Al4VO7 [Cmcm], at 300 K by r2SCAN+U → 50% thermal conductivity accumulation frequency 86 cm⁻¹, 90% thermal conductivity accumulation frequency 280 cm⁻¹
LaMgGe [Pnma] by r2SCAN → volume per atom 24.9 Å³ per atom
AlSbO₄ (aluminum antimonate) [#65] by r2SCAN → CBM effective mass 0.32 m_0
HgZnS₂ [#8], S-on-Hg antisite (S_Hg), 2a position (0, 0, 0), optimal growth conditions for forming this defect by r2SCAN with HSE06 band edges (remark: further charges may be stable) → formation energy in the +2 charge state with the Fermi level at the valence band maximum 0.84 eV, formation energy in the +1 charge state with the Fermi level at the valence band maximum 0.93 eV, formation energy in the 0 charge state with the Fermi level at the valence band maximum 1.64 eV
perovskite KCoF3 [Pm-3m] by r2SCAN+D4 (remark: without LO-TO splitting) → highest optical phonon frequency at Γ 445 cm⁻¹; vs experiment: highest zone-centre phonon 422.9 cm⁻¹ (infrared reflectivity fit)
Sc3HfH8 [Pm-3m] by r2SCAN, harmonic → lowest zone-centre optical mode frequency calculated with r2SCAN (negative if imaginary) 175 cm⁻¹, highest Γ-point phonon frequency without LO-TO splitting (r2SCAN) 1379 cm⁻¹, minimum r2SCAN phonon frequency at cell-doubling zone-boundary points (negative if imaginary) 106 cm⁻¹, largest imaginary phonon frequency (r2SCAN, given as negative, 0 if none) 0 cm⁻¹, ω_max (r2SCAN) 1384 cm⁻¹, r²SCAN mean phonon frequency 837 cm⁻¹
Sr₂Ca₂Ga₃ [#12] by r2SCAN → average Bader volume of Sr 24.5 Å3, average Bader volume of Ca 17.9 Å3, average Bader volume of Ga 43.3 Å3
TaTe2 [R-3m] by r2SCAN+rVV10 → total DOS at the Fermi energy calculated with SOC 0.64 per eV per atom